According to BLYP, the (100) t-ZrO2 surface (3.6 Å thick) (remark: doubtful: it includes the strain energy of another functional's geometry) has a surface energy σ of 0.65 J/m^2. Experimentally, ZrO2 (tetragonal, P42/nmc) has a mean surface energy of 0.9 J/m² (powder, nanostructure, surface enthalpy, nanocrystalline, area from XRD crystallite size, oxide melt solution calorimetry).

According to DFT (PBE), the (0001) surface of D019 MoRh3 [P63/mmc] (6.6 Å film) has a work function φ of 5.15 eV.

According to SevenNet-l3i5 (machine-learned potential), orthorhombic Ga2AlNP2 [Imm2] has a GH of 39.15 GPa, an E_VRH of 102.1 GPa, a Poisson's ratio (Voigt–Reuss–Hill average) of 0.304, a theoretical Vickers hardness (Hv, empirical model) of 5.911 GPa, a polycrystalline longitudinal sound velocity of 5.909 km s⁻¹ and an isotropic aggregate VS of 3.138 km s⁻¹.

At the vdW-DF3-opt2 level, monoclinic AgBiCl6 [C2] shows a formation energy from the elements of -0.73 eV/atom.

According to HSE06+D3, KNaO [P4/nmm] has a total magnetic moment per atom of 0.00 μ_B/atom.

At the r2SCAN meta-GGA level, monoclinic Na2SnI4 [C2/m] shows an atomic volume of 38.8 Å³ per atom.

According to HSEsol, orthorhombic Li2CrO4 [Cmcm] has a theoretical minimum direct energy gap of 3.829 eV.

According to DFT (PBEsol), cassiterite (SnO2) (starting from the rutile prototype) has a lowest zone-center optical phonon frequency (negative if imaginary) of 103.2 cm-1, a κl,avg (300 K) of 38.21 W/m-K, a phonon thermal conductivity perpendicular to the c-axis at 300 K of 31.95 W/m-K, a κL along the c axis at 300 K of 50.73 W/m-K and a κl,avg (300 K, no isotope scattering) of 40.29 W/m-K. In experiments on it, the thermal conductivity is 0.311 W/(cm K) (ceramic, 315 K, 98 wt% SnO2, bulk density 6.5 g/cm3), the thermal conductivity is 55 W/(m K) (rutile, in the basal plane) and the thermal conductivity is 98 W/(m K) (along c, 300 K).

At the HSE06 hybrid DFT level, KOCN [R3m] shows a theoretical min. direct gap of 6.04 eV.

At the DFT (PBE) level, tetragonal LuVS4 [I41/amd] shows an atomic volume of 23.4 Å³ per atom.

According to r2SCAN+rVV10, tetragonal Cs2Rb2PtH4 [I4/mmm] has a volumetric mass density of 4.48 g cm⁻³, an energy above the convex hull of competing phases of 48 meV atom⁻¹ and a cohesive energy Ec of 2.40 eV/atom.

According to G0W0 with the Bethe-Salpeter equation (from r2SCAN), rhombohedral H3AsO3 [R-3] has a G0W0-BSE energy of the first direct exciton of 5.91 eV and a theoretical binding energy of the exciton associated with the optical gap of 1.21 eV.

According to PBEsol+D3(BJ), GePbC2 [P-4m2] has a theoretical electronic band gap of 0.59 eV.

At the anisotropic Eliashberg theory in PBEsol level, Ti3WC4 [R-3m] shows a superconducting critical temperature Tc (anisotropic Migdal–Eliashberg) of 5.2 K.

According to r2SCAN meta-GGA, tetragonal CaPd2Zn [I4/mmm] has an atomic volume of 17.1 Å³ per atom.

At the PBE+D3(BJ) level, a sheet of InSbTe3 [R3m] (3 layers) shows a cleaving energy of 0.50 J/m^2.

According to r2SCAN+rVV10, monoclinic InSb2Se4Br [C2/m] has a m*_DOS,e of 0.53 mₑ, an electron effective mass in the lightest direction of 0.17 mₑ, a largest principal value of the conduction-band effective mass tensor of 0.71 mₑ, an energy separation to the next conduction band at the CBM of 0.42 eV, a m*_DOS,h of 1.25 mₑ and a hole effective mass in the lightest direction of 0.56 mₑ.

According to DFT (PBE), AlBP2 [P3m1] (-0.5% biaxial strain in the (11-20) plane) has a me* of 0.29 mₑ.

At the r2SCAN meta-GGA level, a two-dimensional crystal of InSe shows a theoretical minimum direct energy gap of 2.100 eV.

According to r2SCAN+D3(BJ), rhombohedral LaYAl2O6 [R32] (uniaxially strained by +3.6% along [11-20]) (remark: doubtful: the cells may differ in a second way, such as a distortion that only some of them made, so their differences needn't come from the stated change) has a direction-averaged hole mass mh (harmonic mean) of 1.099 mₑ and a strain energy Es of 12.84 meV atom⁻¹.

According to anisotropic Eliashberg theory in PBEsol, antiperovskite Ti3InC [Pm-3m] has a superconducting critical temperature Tc (anisotropic Migdal–Eliashberg) of 0.0 K.

At the DFT (PBE) level, Ir3Si [Pm-3m] shows a lowest zone-center optical phonon frequency (negative if imaginary) of 55.56 cm-1.

According to r2SCAN meta-GGA, rhombohedral Ru3IrAs12 [R-3] has a formation energy from the elements of -0.29 eV/atom.

According to r2SCAN+U, tetragonal K2CoPdF6 [P4/mmm] has a theoretical min. direct gap of 1.95 eV.

At the optB86b-vdW level, rhombohedral In3Te2Se2 [R-3m] shows an atomic volume of 28.0 Å³ per atom.

At the r2SCAN+U+rVV10 level, CuFeBr4 [P-42c] shows a volumetric mass density of 4.38 g cm⁻³ and an energy above the convex hull of competing phases of 69 meV atom⁻¹.

At the SCAN level, TiSiO4 [P2] (+2.25% uniaxial strain along [010]) shows a theoretical minimum direct energy gap of 4.460 eV.

According to r2SCAN meta-GGA, CsAuF4 [Pm-3m] has a volumetric mass density of 3.58 g cm⁻³, an energy above the convex hull of competing phases of 51 meV atom⁻¹ and a cohesive energy Ec of 3.19 eV/atom.

At the G0W0@r2SCAN level, tetragonal K2BeGeSe4 [I-42m] shows a smallest direct energy gap from single-shot GW with r²SCAN orbitals and eigenvalues of 3.67 eV and a minimum direct gap minus fundamental gap from G0W0 on top of r2SCAN of 0.24 eV.

At the DFT (PBEsol) level, tetragonal LaAgSb2 [P4/nmm] (at 2 GPa) shows an elastic tensor component C44 of 43.81 GPa, a Poisson's ratio (Voigt–Reuss–Hill average) of 0.291, a polycrystalline longitudinal sound velocity of 3.996 km s⁻¹, an isotropic aggregate VS of 2.171 km s⁻¹ and a θD^el of 247.2 K. When LaAgSb2 (layered tetragonal Sb-square-net structure, P4/nmm) at ambient pressure is measured, the Debye temperature is 260 K (single crystal, calorimetric, relaxation calorimetry).

At the DFT (PBEsol) level, BaAuAs [P63/mmc] shows a volumetric mass density of 8.543 g cm⁻³, a mean distance to the closest neighbouring atom of 2.888 Å, an a of 4.522 Å, a unit-cell parameter c of 8.984 Å and an average of the 3 shortest interatomic distances from the As site of 2.611 Å. When it is measured, a = 4.535, c = 9.027 Å (diffraction).

According to r2SCAN meta-GGA, Rb2KGdCl6 [Fm-3m] has a volumetric mass density of 2.75 g cm⁻³, an energy above the convex hull of competing phases of 51 meV atom⁻¹ and a cohesive energy Ec of 3.81 eV/atom.